Calculated properties

With DFT-r2SCAN, we obtain for ZnIn2Ga (space group R3m) an energy above the convex hull of 77 meV atom⁻¹, a cohesive energy of 2.21 eV/atom, a DOS(EF) of 0.36 per eV per atom, a γ_bare of 3.40 mJ/(mol K²) and a theoretical density of 6.70 g/cm3.

Calculations on Ir2 Mg1 O6 (space group P321) with DFT-r2SCAN yield an energy above the convex hull of 90 meV atom⁻¹, a cohesive energy of 4.93 eV/atom, a DOS(EF) of 0.47 per eV per atom, a γ_bare of 9.90 mJ/(mol K²), a theoretical density of 9.14 g/cm3 and a ΔEf with SOC of -1.287 eV/atom.

Calculations on Ba1 O3 Os1 (space group Pm-3m) with DFT-r2SCAN yield an energy above the convex hull of 96 meV atom⁻¹, a cohesive energy of 5.64 eV/atom, a DOS(EF) of 0.20 per eV per atom, a γ_bare of 2.40 mJ/(mol K²), a theoretical density of 9.55 g/cm3 and a ΔEf with SOC of -1.917 eV/atom. As measured, it has a Sommerfeld coefficient of 16.8 mJ/(mol K²) (from the heat capacity, on a polycrystal).

With DFT-r2SCAN, we obtain for As7 Mg2 Mn12 (space group Pm) an energy above the convex hull of 60 meV atom⁻¹, a cohesive energy of 3.33 eV/atom, a DOS(EF) of 0.39 per eV per atom, a γ_bare of 19.5 mJ/(mol K²) and a theoretical density of 6.08 g/cm3.

With r2SCAN+rVV10, we obtain for Au2 Cs1 Np1 Sb2 (space group P-3m1) an energy above the convex hull of 0.0 meV atom⁻¹, a cohesive energy of 3.82 eV/atom, a DOS(EF) of 0.13 per eV per atom, a γ_bare of 1.80 mJ/(mol K²) and a theoretical density of 9.11 g/cm3.

With DFT-r2SCAN, we obtain for LaY5Al4 (space group P4/mmm) an energy above the convex hull of 48 meV atom⁻¹, a cohesive energy of 4.24 eV/atom, a DOS(EF) of 0.52 per eV per atom, a γ_bare of 12.3 mJ/(mol K²) and a theoretical density of 4.43 g/cm3.

With DFT-r2SCAN, we obtain for Ga1 Mg1 Sr3 (space group Cmcm) an energy above the convex hull of 65 meV atom⁻¹, a cohesive energy of 2.16 eV/atom, a DOS(EF) of 0.69 per eV per atom, a γ_bare of 8.10 mJ/(mol K²) and a theoretical density of 3.22 g/cm3.

With DFT-r2SCAN, we obtain for Cr3 Ir5 (space group Cmmm) an energy above the convex hull of 0.0 meV atom⁻¹, a cohesive energy of 6.01 eV/atom, a DOS(EF) of 0.65 per eV per atom, a γ_bare of 12.16 mJ/(mol K²), a theoretical density of 16.9 g/cm3 and a ΔEf with SOC of -0.253 eV/atom.

With DFT-r2SCAN, we obtain for Ge1 Hf1 Os1 (space group P-62m) an energy above the convex hull of 26 meV atom⁻¹, a cohesive energy of 6.76 eV/atom, a DOS(EF) of 0.39 per eV per atom, a γ_bare of 2.76 mJ/(mol K²), a theoretical density of 15 g/cm3 and a ΔEf with SOC of -0.636 eV/atom.

Calculations on Y3AuO (space group Cmcm) with DFT-r2SCAN yield an energy above the convex hull of 58 meV atom⁻¹, a cohesive energy of 5.38 eV/atom, a DOS(EF) of 0.79 per eV per atom, a γ_bare of 9.30 mJ/(mol K²), a theoretical density of 7.50 g/cm3 and a ΔEf with SOC of -1.678 eV/atom.

With DFT-r2SCAN, we obtain for Au1 Ga3 Mg3 Pt2 (space group P-62m) an energy above the convex hull of 52 meV atom⁻¹, a cohesive energy of 3.79 eV/atom, a DOS(EF) of 0.32 per eV per atom, a γ_bare of 6.84 mJ/(mol K²), a theoretical density of 9.49 g/cm3 and a ΔEf with SOC of -0.620 eV/atom.

Calculations on Y5InAl2 (space group I4/mcm) with DFT-r2SCAN yield an energy above the convex hull of 0.0 meV atom⁻¹, a cohesive energy of 4.22 eV/atom, a DOS(EF) of 0.58 per eV per atom, a γ_bare of 10.96 mJ/(mol K²) and a theoretical density of 4.56 g/cm3.

Calculations on ZrIrSn (space group P-62m) with DFT-r2SCAN yield an energy above the convex hull of 18 meV atom⁻¹, a cohesive energy of 6.17 eV/atom, a DOS(EF) of 0.15 per eV per atom, a γ_bare of 1.05 mJ/(mol K²), a theoretical density of 11.55 g/cm3 and a ΔEf with SOC of -0.809 eV/atom.

With DFT-r2SCAN, we obtain for Hf3 Sc1 (space group Pmmn) an energy above the convex hull of 10 meV atom⁻¹, a cohesive energy of 5.77 eV/atom, a DOS(EF) of 0.68 per eV per atom, a γ_bare of 6.40 mJ/(mol K²), a theoretical density of 10.64 g/cm3 and a ΔEf with SOC of 0.003 eV/atom.

Calculations on La1 Mg3 Pt1 (space group P21/m) with DFT-r2SCAN yield an energy above the convex hull of 56 meV atom⁻¹, a cohesive energy of 3.50 eV/atom, a DOS(EF) of 0.46 per eV per atom, a γ_bare of 5.45 mJ/(mol K²), a theoretical density of 5.68 g/cm3 and a ΔEf with SOC of -0.541 eV/atom.

Calculations on Fe1 Ta1 Zr1 (space group Amm2) with DFT-r2SCAN yield an energy above the convex hull of 67 meV atom⁻¹, a cohesive energy of 6.14 eV/atom, a DOS(EF) of 0.71 per eV per atom, a γ_bare of 5.01 mJ/(mol K²), a theoretical density of 10.39 g/cm3 and a ΔEf with SOC of -0.041 eV/atom.